First-principles data

compound; symmetry; method; result; expt.
Ta4Nb3Zn; P4/mmm; DFT-r2SCAN; average volume per atom 17 Å3/atom; -
monoclinic Li3AlF6; -; DFT-r2SCAN; ΔHf -3.5 eV atom⁻¹; formation enthalpy -3384 kJ/mol (298 K, NIST-JANAF thermochemical tables)
Hf3Ir2Au3; P-62m, #189; DFT-r2SCAN; N(EF) 0.47 per eV per atom; -
Cs2NaErCl6; Fm-3m; r²SCAN+rVV10; "avg. on-site spring constant k of Cs 20 N/m; avg. on-site spring constant k of Na 46 N/m; avg. on-site spring constant k of Er 186 N/m; avg. on-site spring constant k of Cl 58 N/m"; -